DFT results

| crystal | symmetry | system | functional | remark | result | expt. |
|---|---|---|---|---|---|---|
| face-centered cubic gold(111) contact to palmierite-type Ba$_3$P$_2$O$_8$(0001) | - | - | r²SCAN+rVV10 with HSE06 band edges | this method failed a lab check: a barrier's change between two metals on one substrate | Φ$_{Bn}$ 5.83 eV; Φ$_{Bp}$ 1.23 eV | - |
| trigonal V$_2$CsI$_6$ | P$\bar{3}$1m, trigonal | - | r²SCAN | - | density 4.10 g/cm³; atomisation energy per atom 2.95 eV per atom; total density of states (TDOS) at E$_F$ 0.55 per eV per atom | - |
| C11H10N2O5S | P-1 | - | r²SCAN+rVV10 | - | electron effective mass 6.60 m_0 | - |
| monoclinic AlGaCu$_2$S$_4$ | C2, monoclinic | - | HSE06 | - | calculated energy gap 2.66 eV | - |
| orthorhombic Mn$_3$B$_4$ | Immm, orthorhombic | - | PBEsol | - | spin-resolved plasma frequency (majority channel) 2.9 eV; majority-spin density of states at the Fermi level 0.46 per eV per atom; electron-phonon coupling strength in the majority-spin channel 0.88; majority-spin transport electron-phonon coupling constant 0.91; Drude plasma energy ħω_p in the minority-spin channel 3.1 eV; Fermi-level DOS of minority-spin electrons 0.24 per eV per atom | - |
| Cu4ZnAl | C2/m | Ga substituting for Zn, 1 in 6 | r²SCAN+rVV10 | - | substitution energy -0.06 eV | - |
| Bi2V3(PO4)6 | P1 | - | HSE06 | - | calculated E$_g$^dir 2.14 eV; calculated energy gap including spin-orbit interaction 2.11 eV | - |
| β-Al$_2$Ca$_3$N$_4$ | - | nitrogen vacancy (V$_{N}$), site 8f at 0.16 0.07 0.58, in the growth that favours it most | r²SCAN with HSE06 band edges | further charges may be stable | ΔH$_f$ (E$_F$ = E$_{VBM}$ + E$_g$/2) 1.18 eV | - |
| Ba2NbF8 | Cm | - | r²SCAN | - | maximum sphere-projected spin moment 0.49 μ_B | - |
| rhombohedral HfMnO$_3$ | R$\bar{3}$, rhombohedral | - | r²SCAN+U | - | root-mean-square displacement of Mn along one axis at 298 K 0.081 Å; root-mean-square displacement of Hf along one axis at 298 K 0.064 Å; root-mean-square displacement of O along one axis at 298 K 0.079 Å | - |
| Fe1 Pt1 Sb2 Zr2 | I-42d | - | r²SCAN | - | root-mean-square displacement of Zr along one axis at 0 K 0.034 Å; root-mean-square displacement of Fe along one axis at 0 K 0.039 Å; root-mean-square displacement of Pt along one axis at 0 K 0.029 Å; root-mean-square displacement of Sb along one axis at 0 K 0.032 Å | - |
| K2HgO2 | I4/mmm | (101) surface, ending in K over O | r²SCAN | - | specific surface energy 0.40 J/m² | - |
| tetragonal TiSiC$_2$ | P$\bar{4}$m2, tetragonal | +2% uniaxial strain along [001], other dimensions held | r²SCAN | - | lowest optical phonon frequency at Γ (imaginary shown as negative) 147.0 cm^-1 | - |
| Rb4PI | R-3m | - | PET-OMat-S (machine-learned potential) | - | bulk modulus 8 GPa | - |
| trigonal SnP (tin monophosphide) | P$\bar{3}$m1, trigonal | - | r²SCAN, from the Fermi surface | - | mean plasma frequency 1.91 eV | - |
| hexagonal Sn$_3$NbLa | P6$_3$/mmc, hexagonal | - | r²SCAN | - | real part of the relative permittivity at 633 nm 9.0; imaginary permittivity ε″ at 633 nm 24 | - |
| rhombohedral Zn$_6$MgTe$_7$ | R3m, rhombohedral | +2.25% biaxial strain in the (11-20) plane | HSE06 | - | calculated lowest direct bandgap 1.985 eV | - |
| tetragonal PdSrGe | I4$_1$md, tetragonal | - | r²SCAN | - | principal component of the electric field gradient at the strontium site 1.72 ×10²¹ V/m²; (V$_{xx}$ − V$_{yy}$)/V$_{zz}$ at the Sr site 0.35; Sr quadrupolar coupling constant C$_Q$ (absolute value) 12.7 MHz; highest-frequency Sr NQR line 2.09 MHz; principal component of the electric field gradient at the palladium site -9.88 ×10²¹ V/m²; (V$_{xx}$ − V$_{yy}$)/V$_{zz}$ at the Pd site 0.40 | - |
| (10$\bar{1}$1) rhombohedral Cu$_6$Pt surface | R$\bar{3}$m, rhombohedral | 3.5 Å film | r²SCAN | - | electron work function 4.51 eV | - |
| stannite-type SnCdCu$_2$Te$_4$ | - | copper on the cadmium site (Cu$_{Cd}$), in the growth that favours it most | r²SCAN+rVV10 with HSE06 band edges | - | formation energy (charge 0, Fermi level at VBM) 0.39 eV; formation energy (charge -1, Fermi level at VBM) 0.43 eV | - |
| orthorhombic AgC$_4$PN$_4$F$_2$ | Pbcm, orthorhombic | - | r²SCAN | - | c-axis hole effective mass 18 m_0 | - |
| monoclinic FeMnS$_3$ | P2$_1$/m, monoclinic | - | PBEsol+DMFT | - | maximum dynamically screened moment of a d shell in the paramagnetic state 2.362 μ_B; largest instantaneous d-shell magnetic moment 2.819 μ_B | - |
| melt-quenched amorphous Si$_{15}$Sb$_{15}$Se$_{70}$ (at.%) | - | - | r²SCAN+rVV10 | a learned potential made the glass | density 4.18 g/cm³ | - |
| TlC6OF5 | P-1 | holes | r²SCAN + SOC | The holes are so heavy that they may hop rather than move in bands, which the calculation assumes | Seebeck coefficient at 900 K and a carrier concentration of 1e+18 cm⁻³ 776 μV/K; Seebeck coefficient at 900 K and a carrier concentration of 1e+19 cm⁻³ 577 μV/K; Seebeck coefficient at 900 K and a carrier concentration of 1e+20 cm⁻³ 379 μV/K; Seebeck coefficient at 900 K and a carrier concentration of 1e+21 cm⁻³ 179 μV/K | - |
| Y2O2Se | P-3m1 | at 300 K | r²SCAN | - | lattice thermal conductivity κ$_L$ 15 W/mK; κ$_L$ (isotopically pure) 16 W/mK; lattice thermal conductivity at a crystallite size of 100 nm 9.6 W/mK; lattice heat diffusivity 7.3 mm²/s; volumetric specific heat at constant volume 2.05 MJ/(m³ K); heat-capacity-weighted phonon–phonon linewidth in per cent of frequency 1.1 | - |
| trigonal TiLiRb$_2$Cl$_6$ | P$\bar{3}$m1, trigonal | neutral rubidium vacancy (V$_{Rb}$), 30-atom cell, from the pure elements | r²SCAN+D3(BJ) | doubtful: it includes the strain energy of another functional's geometry | ΔE$_f$ 3.64 eV | - |
| melt-quenched amorphous O$_{62.5}$Al$_{25}$Ti$_{12.5}$ | - | - | r²SCAN+rVV10 | a learned potential made the glass; this method failed its lab check; its conductivities tend to be low | thermal conductivity at 300 K from Allen-Feldman theory 1.39 W/mK; thermal diffusivity (300 K) 0.543 mm²/s | - |
| InAs0.8125Sb0.1875/AlSb on In0.875Al0.125As(001) | - | - | HSE06 + SOC | - | conduction band offset E$_c$(AlSb) − E$_c$(InAs$_{0.8125}$Sb$_{0.1875}$) 1.23 eV; valence band offset E$_v$(InAs$_{0.8125}$Sb$_{0.1875}$) − E$_v$(AlSb) -0.00659 eV; calculated band gap of InAs$_{0.8125}$Sb$_{0.1875}$ 0.111 eV; calculated band gap of AlSb 1.33 eV | - |
| orthorhombic SnCu$_2$Se$_2$S | Cmc2$_1$, orthorhombic | - | r²SCAN + SOC | The undoped crystal's own electrons and holes change the coefficient by 10 μV/K or more up to 10¹⁹ per cm³ at 300 K, up to 10²⁰ at 600 K and up to 10²⁰ at 900 K, and the second set's often at heavier doping and lower temperature too. Those values, of which some even have their sign reversed, hang on the gap, and on giving electrons and holes the same relaxation time. r2SCAN usually makes a gap too narrow. HSE06 gives these bands a gap of 0.43 eV | thermopower S (undoped, a direction, 300 K) -108 μV/K; thermopower S (undoped, a direction, 600 K) -114 μV/K; thermopower S (undoped, a direction, 900 K) -124 μV/K; thermopower S (undoped, b direction, 300 K) -52 μV/K; thermopower S (undoped, b direction, 600 K) -53 μV/K; thermopower S (undoped, b direction, 900 K) -57 μV/K | - |
| tetragonal Bi (bismuth) | I4$_1$/a, tetragonal | - | r²SCAN+rVV10 | - | mean atomic volume 37.0 Å3/atom | Bi (R-3m): volume 34.99 Å³/atom (4 K, diffraction) |
| tetragonal Sn$_2$Rh | I4/mcm, tetragonal | - | r²SCAN | - | ρ$_{ph}$(300 K) in the ab plane 15.56 μΩ·cm; phonon-limited resistivity along the c axis at 300 K 30.34 μΩ·cm; electron-phonon interaction constant lambda 0.443; electron MFP at 300 K 9.243 nm | - |
| monoclinic YErTl$_2$S$_4$ | P2/m, monoclinic | - | r²SCAN+rVV10 shifted to the HSE06 gap | 4f levels left out | calculated absorption onset relative to the band gap 1.39 eV; energy at which direct absorption first reaches 10 per micrometre 3.74 eV; α$_{direct}$ at λ = 589 nm 0.00 per μm; ideal solar conversion efficiency of a 0.5 micron thick PV cell without phonon-assisted absorption 1.1 % | - |